Computed values

PET-OMat-S (machine-learned potential) gives Cd2ZnSeTe2 [#119] an isotropic shear modulus μ (Hill approximation) of 15.63 GPa, an E_VRH of 41.43 GPa, a C11 of 64.81 GPa, a C12 of 19.81 GPa, a C13 of 33.26 GPa and a C33 of 52.60 GPa. DFT-HSE06 predicts that ScGaOBr2 [#63] has a calculated smallest direct band-gap energy Eg,dir of 3.67 eV. PBEsol+DMFT at 600 K, paramagnetic predicts that NaMn2O3(OH) [P21/m] (double counting: following, kelvin: 600) has a gap in the paramagnetic DMFT spectral function of 2.3 eV, a maximum persistent local moment μ_loc (one Cartesian component, paramagnetic DMFT) of 3.9 μ_B and a max. local √⟨m_z²⟩ (DMFT) of 3.99 μ_B. HSE06@PBE gives GeSiC2 [P-4m2] (-2% biaxial strain in the (100) plane) a calculated energy band gap of 2.3 eV. DFT-HSE06 gives KLaSiSe4 [#4] a calculated smallest direct band-gap energy Eg,dir of 3.13 eV. linear response in PBEsol predicts that Mg2Ir3Ge [Cmmm] has an electron-phonon coupling constant of 0.09. PET-OMat-S (machine-learned potential) gives NiRu2Al [#216] (remark: without LO-TO splitting) a top zone-centre optical mode of 290 cm⁻¹. DFT-r2SCAN gives ThIr2Si2 [#139] a density ρ of 13.03 g/cm3, an energy above the convex hull of competing phases of 37 meV atom⁻¹, a cohesive energy (E_coh) of 7.03 eV/atom and a DOS at the Fermi level of 0.35 per eV per atom. Measurements on ZnAl2O4 (Fd-3m) find a volume of 9.44 Å³/atom (diffraction). revPBE predicts that ZnAl2O4 spinel has a V/N of 10 Å3/atom. DFT-r2SCAN predicts that LiSrBr3 [Cmcm] has a net magnetic moment μ of 0.0 μ_B/atom. r²SCAN+U predicts that ZnFe4F14 [#5] has a density ρ of 3.34 g/cm3. DFT-PBEsol gives In2AlSb2As [I-4m2] a V/N of 31 Å3/atom. r²SCAN+rVV10 predicts that YInSe [P4/nmm] has a net magnetic moment μ of 0.0 μ_B/atom. Experiment gives BaF2 (Fm-3m) a band gap of 10.5 eV. HSE06@PBE gives cubic BaF2 a calculated energy band gap of 9.0 eV. r²SCAN+rVV10 predicts that K4Mn2OsAs4 [#121] has a maximum local magnetic moment of 3.77 μ_B, a magnetization of 0.00 T and an energy by which FM order is favored over the best competing order of -117 meV per magnetic atom. DFT-r2SCAN gives antifluorite K2O [Fm-3m] (temperature: 300) a phonon thermal conductivity κph in the direction where it is highest, from the Boltzmann equation with r2SCAN at 300 K of 3.88 W/mK, a direction-averaged phonon thermal conductivity of the isotopically pure crystal at 300 K from the Boltzmann transport equation with r2SCAN of 3.90 W/mK, a mean relative phonon linewidth at 300 K (r2SCAN) of 7.4 %, a r2SCAN BTE 4ph share of heat-carrying phonon scattering at T = 300 K of 15 % and a MFP below which phonons contribute 50% of κ_lat at 300 K (r²SCAN, BTE) of 10.2 nm. DFT-r2SCAN gives SiSn [P-6m2] (+2.25% biaxial strain in the (0001) plane) a V/N of 28 Å3/atom. VASP (mBJ) gives a 1-µm-thick AlGaAs2 layer doped at 1 × 10¹⁵ cm⁻³ a breakdown voltage VB of 41.8 V and an E(αp = 10⁴ cm⁻¹) of 0.456 MV/cm. DFT-HSE06 predicts that CsAg(OH)2 [#5] has a calculated energy band gap of 3.9 eV. r²SCAN+U predicts that brownmillerite-type Ca2Co2O5 [#62] has a density ρ of 4.30 g/cm3, an energy above the convex hull of competing phases of 72 meV atom⁻¹ and a DOS at the Fermi level of 0.09 per eV per atom. r²SCAN+rVV10 predicts that CuTa3S6 [#193] has a density ρ of 7.57 g/cm3, a cohesive energy (E_coh) of 5.89 eV/atom and a DOS at the Fermi level of 0.51 per eV per atom. DFT-PBE predicts that AlPN2 [#115] (cell parameters taken from AlBN2) has a density of states within about 0.2 eV of the Fermi energy of 0.326 states/eV per atom. DFT-PBEsol gives PdAgSn2 [#164] a bulk resistivity × MFP, directional mean of 10.78 10⁻¹⁶ Ω m², a ρλ figure of merit for basal-plane transport of 9.727 10⁻¹⁶ Ω m², a bulk resistivity × MFP, c direction of 13.74 10⁻¹⁶ Ω m², an isotropic Poisson ratio (VRH) of 0.383, a longitudinal sound speed in the polycrystalline material of 3.732 km s⁻¹ and a S-wave velocity of the polycrystalline material of 1.628 km s⁻¹. DFT-r2SCAN gives Li3Pd3InGa2Ge3 [Pbam] a calculated energy band gap of 0.0 eV.